[r2SCAN] LiIn (space group Fd-3m): atomic volume = 19.9 Å^3/atom; vs experiment: volume 19.53 Å³/atom (diffraction)
[r2SCAN] TiWO4 (space group No. 12): magnetic moment = 0.00 Bohr magnetons per atom
[r2SCAN] BaPdPbSn2 (space group No. 107): D(E_F) with spin-orbit interaction = 0.34 per eV per atom
[r2SCAN] zircon-type lutetium orthovanadate, +2.4% uniaxial strain along [001], other dimensions held: lowest zone-center optical phonon frequency (negative if imaginary) = 98.33 1/cm, average high-frequency dielectric constant = 4.119, directionally averaged long-wavelength refractive index = 2.030, birefringence Δn (n_e − n_o) = 0.179
[r2SCAN] BaSr2Ga2Ge2 (space group No. 71): imaginary part of the dielectric constant due to interband transitions at 3 eV = 12, imaginary part of the dielectric constant due to interband transitions at 5 eV = 7.7
[r2SCAN] UPt2Si2 (space group No. 12): resistivity × MFP, worst axis = 37.5 ×10⁻¹⁶ Ω m²
[r2SCAN+U+rVV10] In2V3Cl8 (space group No. 12): electron effective mass along b = 2.1 m_e, electron effective mass at 2° from the normal to the ab plane = 2.2 m_e, electron effective mass along a direction 2° from [100] = 3.8 m_e
[r2SCAN] Pt6AgAuB2 (space group No. 191): Bader partial charge averaged over Pt sites = -0.26 e, Bader partial charge averaged over Ag sites = 0.44 e, Bader partial charge averaged over Au sites = 0.04 e, Bader partial charge averaged over B sites = 0.54 e
[r2SCAN] ThIn3 (space group Pm-3m): C11 = 108 GPa, C12 = 53.6 GPa, C44 = 41.6 GPa
[r2SCAN] (10-11)-oriented ScInO surface (space group No. 166): WF = 3.59 eV
[r2SCAN] SrCuSn2 (space group Cmcm): imaginary part of the dielectric constant due to interband transitions at 0.5 eV = 28, imaginary part of the dielectric constant due to interband transitions at 0.75 eV = 19, imaginary part of the dielectric constant due to interband transitions at 1 eV = 14, imaginary part of the dielectric constant due to interband transitions at 1.25 eV = 20, imaginary part of the dielectric constant due to interband transitions at 1.5 eV = 14, imaginary part of the dielectric constant due to interband transitions at 2 eV = 16
[r2SCAN] BaRh2Sn (space group No. 59): orbital-resolved DOS at E_F for Ba 5d (eV⁻¹ per Ba atom) = 0.25, orbital-resolved DOS at E_F for Rh 4d (eV⁻¹ per Rh atom) = 0.70, orbital-resolved DOS at E_F for Sn 5s (eV⁻¹ per Sn atom) = 0.029, orbital-resolved DOS at E_F for Sn 5p (eV⁻¹ per Sn atom) = 0.57
[HSE06] Ba3SrAg4Se6 (space group No. 8), -1% biaxial strain in the (100) plane: longest Sr bond length in the first coordination shell = 3.202 Å, strain perpendicular to the (100) plane = 0.882 %
[r2SCAN+rVV10 with HSE06 band edges] YP(100) (Fm-3m)/AgInTe2(001) (I-42d) (remark: this method failed a lab check: a barrier's change between two metals on one substrate): Schottky barrier Φ_n = 0.57 eV, Schottky barrier Φ_p = 0.23 eV
[r2SCAN] K2Li2SeTe (space group No. 99), +2.4% uniaxial strain along [110], other dimensions held: ⟨d_NN⟩ = 2.967 Å, shortest center-to-vertex distance in the Te coordination polyhedron = 2.834 Å, longest Te bond length in the first coordination shell = 2.834 Å
[r2SCAN] Zr4Co3Ni (space group No. 25): resistivity × MFP, worst axis = 20.4 ×10⁻¹⁶ Ω m², transport spin polarization = 0.0 %
[B3LYP] silver iodate (AgIO3) (space group No. 29): formation energy from the elements = -0.23 eV atom⁻¹; vs experiment: formation enthalpy -171.1 kJ/mol (298 K)
[r2SCAN] LuB2C2 (space group P4/mbm): ħω_p = 5.3 eV, RMS Fermi speed = 0.81 ×10⁶ m/s, electron–phonon coupling-weighted log-average phonon energy ħω_log = 34 meV, coupling-weighted RMS phonon energy = 51 meV, λ⟨ω²⟩ = 1500 meV², median phonon energy weighted by α²F(ω)/ω = 32 meV
[r2SCAN] V3Zn2C (space group No. 213): B_0 = 198 GPa
[r2SCAN] Pd2Zn (space group No. 164): free-carrier plasma energy without interband screening = 4.65 eV, unscreened plasma energy (minimum over polarisation directions) = 4.47 eV, LSPR quality factor −ε′/ε″ (λ = 633 nm) = 0.33, percentage of solar radiation absorbed by an opaque slab = 37 %, VLT (10 nm film) = 26 %, spectral width of the indefinite-permittivity range = 0.00 eV
[r2SCAN+rVV10] CaHfSb2 (space group No. 166): formation energy from the elements = -0.91 eV atom⁻¹
[r2SCAN and PBEsol+U] tetragonal lanthanum iron arsenide oxide: position of the strongest infrared absorption band = 310 1/cm, band strength A of the most intense IR absorption = 1408 km/mol, total infrared intensity = 2733 km/mol, highest polar longitudinal optical phonon frequency = 527 1/cm
[HSE06] magnesium germanium nitride (MgGeN2) (space group No. 122): calculated smallest direct gap = 4.00 eV; vs experiment: MgGeN2 (Pna21): band gap 4.28 eV (film, optical transmittance)
[r2SCAN+D3(BJ)] SnMo3S5Te3 (space group P3m1): lowest zone-center optical phonon frequency (negative if imaginary) = 15.80 1/cm